| crystal | symmetry | case | functional | remark | result | observed |
|---|---|---|---|---|---|---|
| 2H-tungsten diselenide | - | chlorine substitutional on selenium, in the growth that favours it most | r²SCAN+rVV10 with HSE06 band edges | - | formation energy with Fermi level in mid gap 1.25 eV | - |
| BaVTeO₆ | P3̄1c | - | r²SCAN | - | Curie Weiss temperature -56 K | - |
| Ag₂SbAlTe₄ | I4̄ | - | r²SCAN+D3(BJ)-ATM | - | hole mass (harmonic mean over directions) 0.448 m_e | - |
| CaLa5Mg6 | Cmmm | - | r²SCAN | - | resistivity times mean free path along worst axis 30.9 ×10⁻¹⁶ Ω m²; spin polarisation of current 5 % | - |
| CaMgSF₂ | P4mm | - | GGA-PBEsol | - | static dielectric constant 8.8 | - |
| ordered MgS₀.₈Te₀.₂ | R3m | - | PBEsol+D3(BJ) | - | calculated smallest direct gap 1.259 eV | - |
| NiCu | P6̄m2 | - | r²SCAN | - | field gradient Vzz (Ni) -4.94 ×10²¹ V/m²; field gradient's asymmetry (Ni) 0.00; quadrupole coupling size (Ni) 19.4 MHz; highest NQR line (Ni) 9.68 MHz; field gradient Vzz (Cu) -0.67 ×10²¹ V/m²; field gradient's asymmetry (Cu) 0.00 | - |
| delafossite copper indium oxide | - | - | r²SCAN | - | volume 13.7 Å³ per atom | volume = 13.60 Å³/atom (diffraction) |
| La3Au2Ge2 | C2/m | - | r²SCAN | - | states at Fermi level with spin-orbit coupling 0.85 per eV per atom | - |
| V2Co | Fmmm | - | PET-OMat-S (machine-learned potential) | doubtful: it relaxed to a cell whose proportions differ from the given one's by over 8% | formation energy -0.09 eV per atom | - |
| Li2Ba4ScOsO6F6 | I4/mmm | - | r²SCAN+rVV10 | - | shear modulus 70 GPa; Young's modulus 174 GPa | - |
| Cu2InGaSe4 | I-4 | holes | r²SCAN+SOC | The undoped crystal's own electrons and holes change the coefficient by 10 μV/K or more up to 10¹⁹ per cm³ at 600 K and up to 10²⁰ at 900 K, and the second set's often at heavier doping and lower temperature too. Those values, of which some even have their sign reversed, hang on the gap, and on giving electrons and holes the same relaxation time. r2SCAN usually makes a gap too narrow. HSE06 gives these bands a gap of 1.03 eV | highest power factor over relaxation time (with a coefficient of at least 100 microvolt per K, 300 K) 14 ×10¹⁰ W/(m K² s) | - |
| L21 AgAuZn₂ | - | - | r²SCAN | - | absorption of a small sphere in water (400 to 700 nm) 23 μm²/μm³; absorption of a small sphere in water (700 to 1350 nm) 0.58 μm²/μm³ | - |
| La₃Si₅ | Cmcm | - | r²SCAN | - | formation energy -0.70 eV per atom | - |
| Ba₃Ta₂VO₉ | P3̄m1 | - | r²SCAN+U | without LO-TO splitting | highest zone-center phonon 794 cm⁻¹ | - |
| CoRh2 | P-3m1 | - | r²SCAN | - | plasma frequency 6.61 eV; rms Fermi velocity 4.28 ×10⁵ m/s; resistivity times mean free path 5.66 ×10⁻¹⁶ Ω m²; lowest plasma frequency 3.86 eV; highest plasma frequency 7.62 eV; resistivity times mean free path along best axis 4.49 ×10⁻¹⁶ Ω m² | - |